Simulation summary

1. Ca5(PO4)3F (space group P63/m): DFT (LDA) volume 12 Å³/atom [measured: volume = 12.47 Å³/atom (diffraction)]
2. Ba2Sr2Cu (space group P4/mmm): DFT-r2SCAN volume 50 Å³/atom
3. NaAgTe (space group Cmme): DFT-PBEsol volume 31 Å³/atom
4. RuAuF6 (space group P-31c, No. 163): DFT-PBEsol volume 15 Å³/atom
5. HfTiZn (space group P4/nmm, No. 129): DFT-r2SCAN volume 18 Å³/atom
6. RuCoNiAl3 (space group P-3m1, No. 164), 0% unlike-species pairs, P-3m1 ordering: DFT-PBEsol volume 12 Å³/atom
7. CuMgCoO3 (space group P4/nmm): r²SCAN+U volume 9 Å³/atom
8. Rb2Pd2NpTe4 (space group C2/m, No. 12): r²SCAN+rVV10 volume 31 Å³/atom
9. Ca7Cu8MgN8 (space group I-4m2): DFT-r2SCAN volume 15 Å³/atom
10. Li2InICl2 (space group I-42m, No. 121): DFT (LDA) volume 25 Å³/atom
11. Mg2Zn5S7 (space group R3m, No. 160): DFT-r2SCAN volume 20 Å³/atom
12. ZrTa2Se6 (space group C2/m, No. 12): r²SCAN+rVV10 volume 23 Å³/atom